Calculated properties

| crystal | symmetry | system | functional | remark | result | lab value |
|---|---|---|---|---|---|---|
| Ac2CuO4 | I4/mmm | - | r²SCAN | - | ΔEf -2.79 eV per atom | - |
| Ba3SSe2 | P-3m1 | neutral vacancy on the Se sublattice, 24 atoms/cell | TASK | - | net μ_spin per cell 0.000 Bohr magnetons; maximum local spin moment 0.000 Bohr magnetons | - |
| Zn2MoO4(TeO3) | P21 | interstitial H atom, in the growth regime where the defect forms most readily | r2SCAN with HSE06 band edges | - | defect formation energy at the valence band maximum (q = +1) -2.25 eV; defect formation energy at the valence band maximum (q = 0) 1.23 eV; defect formation energy at the valence band maximum (q = -1) 5.44 eV | - |
| Ba2PtH6 | Cmce | - | r²SCAN | - | K/G 1.77; longitudinal sound velocity 3.36 km s⁻¹; sound velocity vT (shear mode) 1.90 km s⁻¹; mean sound speed 2.12 km s⁻¹; characteristic Debye temperature Θ 259 K; κ_min 0.67 W/mK | - |
| MgPTe3 | R-3 | - | r2SCAN+rVV10 | - | ΔEf -0.38 eV per atom | - |
| Co4PdPt4 | I4/mmm | - | r²SCAN | - | CIELAB lightness L* 88; a* (CIELAB colour) -1; b* 3; C*ab 3 | - |
| 1T-tantalum ditelluride | P-3m1 | - | r2SCAN+rVV10 | - | calculated band gap Eg 0.00 eV | TaTe2 (C2/m): band gap = 0 eV (metallic, no gap) |
| P63/m Nb3Se4(10-10) on Pca21 ZrO2(100) | - | - | r2SCAN+rVV10 | - | closest atomic contact across the interface 2.10 Å; interface dipole -0.18 eV | - |
| La2YTe4 | I-42d | - | r2SCAN+rVV10 | - | La 5d electron count per atom (filled states) 2.1; La 4f electron count per atom (filled states) 0.2; occupied La 4f band centre relative to EF -2.50 eV; Y 4d electron count per atom (filled states) 1.9; Te 5s electron count per atom (filled states) 1.7; occupied Te 5s band centre relative to EF -12.33 eV | - |
| In3CrF6 | P4/mnc | - | r2SCAN+U shifted to the HSE06 gap | - | calculated energy difference ΔE (absorption onset minus band gap) 0.91 eV; photon energy at which the direct absorption coefficient reaches 10 μm⁻¹ 3.69 eV; direct contribution to the absorption coefficient at 589 nm 0.00 per μm; ideal PCE at 0.5 μm absorber thickness (direct transitions only) 1.2 % | - |
| Y5Rh4Sn | P4/mmm | - | r²SCAN | - | modulus of rigidity (G) 36.1 GPa; Young's modulus 96.3 GPa; ν 0.33; mass density 7.59 g/cc; incompressibility K 96.9 GPa; universal anisotropy 0.17 | - |
| Pt2Al3 | P-3m1 | - | EAM (force field) | - | minimum optical phonon frequency ω_min at the Γ point (imaginary modes negative) 75.05 1/cm | - |
| Y6BiSb2Se3 | C2/m | - | r2SCAN+rVV10 | - | Y 4d contribution to N(EF) in states per eV per Y atom 0.62; Bi 6s contribution to N(EF) in states per eV per Bi atom 0.004; Bi 6p contribution to N(EF) in states per eV per Bi atom 0.14; Sb 5s contribution to N(EF) in states per eV per Sb atom 0.004; Sb 5p contribution to N(EF) in states per eV per Sb atom 0.11; Se 4p contribution to N(EF) in states per eV per Se atom 0.062 | - |
| MgPt2Al | I4/mmm | - | GGA-PBEsol | - | minimum optical phonon frequency ω_min at the Γ point (imaginary modes negative) 73.22 1/cm; ab-plane electron-phonon resistivity at 300 K 5.280 μΩ-cm; phonon-limited electrical resistivity ρc at 300 K 2.938 μΩ-cm; electron-phonon coupling constant λ 0.211; electron mean free path at 300 K 36.60 nm | - |
| La3Au3Bi4 | I-43d | - | HSE | - | calculated band gap Eg 0.73 eV | - |
| HfSi on CdTe(001) | - | - | r2SCAN with HSE06 band edges | this method failed a lab check: a barrier's change between two contacts on one III–V crystal; this method failed a lab check: a barrier's change between two nitrides or other such compounds on Si or Ge | Ec − EF at the interface 0.674 eV; EF − Ev at the interface 0.569 eV | - |